Reported measurements

C5H4BF2N2 (C2/m, 56 atoms per cell, 100 K, diffraction) | lab-measured | volume of the conventional unit cell 548.6 Å³
Co2ZnO4 (spinel structure, Fd-3m, 56 atoms per cell) | lab-measured | volume of the conventional unit cell 533.4 Å³
CuCr2O4 (I41/amd, 28 atoms per cell, powder XRD) | lab-measured | volume of the conventional unit cell 283.7 Å³
CoMnSb (cubic Co2MnSb/MnSb superstructure with doubled cell, Fm-3m, Z = 32, powder, X-ray diffraction) | lab-measured | volume of the conventional unit cell 1614 Å³
LiBiF4 (scheelite, I41/a, 24 atoms per cell) | lab-measured | volume of the conventional unit cell 312 Å³
PrB4 (tetragonal, UB4 type, P4/mbm, Z = 4, X-ray diffraction) | lab-measured | volume of the conventional unit cell 213.1 Å³
SrPt5 (P6/mmm, Z = 1, diffraction) | lab-measured | volume of the conventional unit cell 110.1 Å³
Th2Cu (I4/mcm, 12 atoms per cell, diffraction) | lab-measured | volume of the conventional unit cell 312 Å³
KNa3Al4Si4O16 (P63, 56 atoms per cell, diffraction) | lab-measured | volume of the conventional unit cell 729.4 Å³
LuCrO4 (I41/amd, 24 atoms per cell, diffraction) | lab-measured | volume of the conventional unit cell 304.9 Å³
YbPd3 (Pm-3m, 4 atoms per cell, diffraction) | lab-measured | volume of the conventional unit cell 66.23 Å³
KCuC2 (P42/mmc, 8 atoms per cell, diffraction) | lab-measured | volume of the conventional unit cell 183.4 Å³
RuSe2 (pyrite, Pa-3, 12 atoms per cell) | lab-measured | volume of the conventional unit cell 207.6 Å³
Y2P4O13 (C2221, Z = 4, diffraction) | lab-measured | volume of the conventional unit cell 1030 Å³
Cu2CdGeSe4 (I-42m, 16 atoms per cell, powder X-ray diffraction) | lab-measured | volume of the conventional unit cell 365 Å³
Zr3Ga2 (P4/mbm, 10 atoms per cell, diffraction) | lab-measured | volume of the conventional unit cell 199.4 Å³
SnSb2Te4 (hR7, R-3m, hexagonal axes, Z = 3, electron diffraction) | lab-measured | volume of the conventional unit cell 670.8 Å³
SrUO4 (Pbcm, 24 atoms per cell) | lab-measured | volume of the conventional unit cell 356.2 Å³